HSE06 run on ZnInON in Pmc21, No. 26 finished: ε_∞ = 5.51, refractive index = 2.35, birefringence = 0.077, R (below E_g) = 0.162, electronic dipole polarizability = 7.84 Å³ per formula unit
r2SCAN run on YF3 in P63/m, No. 176 finished: ε_∞ = 2.37, ionic dielectric constant ε_ion = 4.88, refractive index = 1.54, birefringence = 0.051, R (below E_g) = 0.045, electronic dipole polarizability = 4.00 Å³ per formula unit [measured: YF3 (Pnma): electronic permittivity = 2.397 (along b, 295 K, polarized infrared reflectance), refractive index = 1.46 (at 2500 nm)]